Calculations on a-Hf₂₃.₁Si₁₄.₁O₃₉.₆N₂₃.₂ with r²SCAN+rVV10 (remark: a learned potential made the glass) yield a density of 7.31 g/cm³.

Calculations on N and P on each other's sites in Sr3P3N7 in P2/c (charge: 0) with DFT (r2SCAN) yield an energy to exchange two nearby atoms of 7.98 eV.

With DFT (r2SCAN), we obtain for Rh2Pt3Cu in P4/mmm a calculated band gap of 0.0 eV.

With hybrid DFT (HSE06), we obtain for C on N's site next to Ti on Al's site in wurtzite AlN in P63mc (remark: C_N–Ti_Al(+4) may not be converged) a metastable transition level above valence band (+4/+3) of 0.22 eV and a metastable transition level below conduction band (+4/+3) of 5.38 eV.

With DFT (r2SCAN), we obtain for MgTiIrGa in F4̄3m (300 K) a frequency below which heat is carried in 100 nm grains (50%) of 60 cm-1 and a frequency below which heat is carried in 100 nm grains (90%) of 137 cm-1.

Calculations on Sr2Co3O8 in P-1 with r²SCAN+U yield a calculated band gap of 1.5 eV.

Calculations on CaNiIO6 in P312 with DFT (r2SCAN) yield an electron mass (in the ab plane) of 3.0 m_e and an electron mass (along c) of 14 m_e.

Experiment gives Lu2O3 (Ia-3) a bulk modulus of 139.74 GPa (Mn2O3 type, polycrystal, 293 K, adiabatic, 96% dense, resonance). With hybrid DFT (HSE06), we obtain for bixbyite Lu₂O₃ a bulk modulus of 159 GPa.

Calculations on Ba2CaAu4Ga3 in P-4m2 with DFT (r2SCAN) yield a plasma frequency of 3.60 eV, a rms Fermi velocity of 4.70 ×10⁵ m/s, a resistivity times mean free path of 19.8 ×10⁻¹⁶ Ω m², a lowest plasma frequency of 2.72 eV, a highest plasma frequency of 3.96 eV and a resistivity times mean free path along best axis of 15.9 ×10⁻¹⁶ Ω m².

Calculations on Sr₈Bi₄OF₂ in I4/mmm with r²SCAN+rVV10 yield an energy above hull of 18 meV/atom, a cohesive energy of 4.06 eV/atom, a density of 5.95 g/cm³ and a formation energy with spin-orbit coupling of -2.015 eV/atom.

With AFQMC on cohesion (against r²SCAN), we obtain for Cd₂AuGaS₄ in I4̄2m a correction by AFQMC to the cohesive energy of 0.08 eV per atom.

Calculations on iridium-193 Mössbauer spectra of BaIr₂Ge₂ in Fddd with DFT (r2SCAN) yield an isomer shift against Ir metal (Ir) of -0.30 mm/s.

Calculations on Nb₃W₅ in R3m with DFT (r2SCAN) yield a volume of 17 Å³ per atom.

With r²SCAN+U+rVV10, we obtain for Cs2VI2Br4 in I4/mmm an effective density of valence states at 300 K of 7.6e+19 per cm³, a distance to the next valence band of its spin of 0.00 eV and a distance to the valence top of the other spin of 0.00 eV.

With DFT (r2SCAN), we obtain for RbAc2IrO6(O2) in P2/m a volume of 15 Å³ per atom.

With DFT (r2SCAN), we obtain for the (114) surface of Ta3Mo in Immm a work function of 4.1 eV.

Calculations on Mg₂ScTaO₆ in R3 (600 K) with DFT (r2SCAN) yield a lattice thermal conductivity within one 100 nm grain (a) of 3.1 W/(m K), a lattice thermal conductivity within one 100 nm grain (b) of 3.1 W/(m K) and a lattice thermal conductivity within one 100 nm grain (c) of 2.9 W/(m K).

With r²SCAN+rVV10, we obtain for C₁₈H₅F₅ in P1̄ a nearest neighbours (C–H) of 1.08 Å, a nearest neighbours (C–C) of 1.22 Å and a nearest neighbours (C–F) of 1.32 Å.

With r²SCAN with HSE06 band edges, we obtain for crystalline CuIr deposited on a-HfO₂ (remark: a learned potential made the glass; doubtful) a hole barrier of 3.023 eV.

Calculations on CsFeCl3·2H2O in Pcca with hybrid DFT (HSE06) yield a calculated least direct gap of 4.04 eV.

With DD-RSH-CAM, we obtain for P on Se's site in ZrSe3 in P21/m (site 2e at 0.04 0.25 0.83) a transition level above valence band (0/-1) of 0.56 eV and a transition level below conduction band (0/-1) of 0.54 eV.

Calculations on VCrB₂ in Amm2 with DFT (r2SCAN) yield a shear modulus of 237 GPa, a Young's modulus of 564 GPa, a Poisson ratio of 0.19, a density of 6.03 g/cm³, a hydrostatic bulk modulus of 303 GPa and a universal anisotropy index of 0.11.

Calculations on Zr6Ta3Ir2Rh in Cmmm (+1.5% biaxial strain in the (100) plane) with DFT-PBEsol yield a lattice constant a of 4.580 Å, a lattice constant b of 14.16 Å, a lattice constant c of 6.922 Å, a density of 11.67 g/cm³, a mean distance to the nearest neighbour of 2.841 Å and a shortest distance from Ta to its first shell of neighbours of 2.931 Å.

Calculations on Fe₃B₇O₁₄ in Cc with r²SCAN+U yield an elastic constant (C44) of 92.2 GPa, an elastic constant (C55) of 91.1 GPa, an elastic constant (C66) of 107 GPa, an elastic constant (C15) of 7.7 GPa, an elastic constant (C25) of -6.2 GPa and an elastic constant (C35) of 1.7 GPa.

Calculations on the (100) surface of CaPdBN in P4/nmm (16.8 Å film) with DFT (r2SCAN) yield a surface energy of 1.3 J/m².

Calculations on CaAl2O4 in P21/m with a hybrid's calculation of manganese's light (HSE06 ΔSCF on r²SCAN+U's structure, scaled to measurement) yield an energy of Mn²⁺'s emission of 1.821 eV.

With HISS, we obtain for SrMg₂H₆ in P3̄1m a calculated band gap of 4.5 eV.

Calculations on holes in K2NaInP2 in Ibam with HSE06 + SOC yield a highest power factor over relaxation time (with a coefficient of at least 100 microvolt per K, 300 K) of 9.3 ×10¹⁰ W/(m K² s).

Calculations on Dy₄NiGa₁₂ in Im3̄m with DFT (r2SCAN) yield a wavelength (dip in reflectance) of 700 nm and a reflectance (dip in reflectance) of 62 %.

Calculations on the (0001) surface of BiSnNb2S4 in P-3m1 with r²SCAN+rVV10 yield a work function of 6.0 eV.

With DFT-PBEsol, we obtain for Mo₄CoP in I422 a lowest optical phonon at the zone centre (negative if imaginary) of 78.55 cm⁻¹, a resistivity from phonons at 300 K (in the basal plane) of 105.0 μΩ cm, a resistivity from phonons at 300 K (along c) of 97.35 μΩ cm, an electron-phonon coupling constant λ of 0.652 and an electrons' mean free path at 300 K of 1.795 nm.

With DFT (r2SCAN), we obtain for Gd(TeO₃)Br in Pnma a calculated band gap of 4.1 eV.